Calculated properties

Compound, Symmetry, Case, Method, Formation energy [eV per atom], measured
rhombohedral Al₃GaNb₂, #166, -, WC, -0.27, -
monoclinic beryllium phosphorus nitride, #11, -, DFT-r2SCAN, -0.69, -
GeTe, Cmc21, -, r2SCAN+D4, -0.03, GeTe (R3m): formation enthalpy = -33.5 kJ/mol
monoclinic InCoP, #11, no spin, r2SCAN+rVV10, -0.28, -
trigonal PaGaHgBr₆, #163, -, r2SCAN+rVV10, -1.10, -
xenotime-type lutetium(III) phosphate, -, -, DFT-r2SCAN, -3.26, "formation enthalpy = -1956 kJ/mol, or -3.378 eV/atom (powder, 298.15 K, oxide-melt solution calorimetry)"
NaCo5S8, C2/m, -, DFT-r2SCAN, -0.57, -
Y6Ag5Ge, Cmmm, -, DFT-r2SCAN, -0.42, -
cubic VSrCs₂Cl₆, #225, -, r2SCAN+U+rVV10, -2.29, -
Ni0.938Cu0.062O, Fm-3m, random alloy, r2SCAN+U, -1.19, -
monoclinic MgGe₂I₆, #12, -, r2SCAN+rVV10, -0.88, -
NaLiTl2I4, P2/m, -, r2SCAN+rVV10, -1.04, -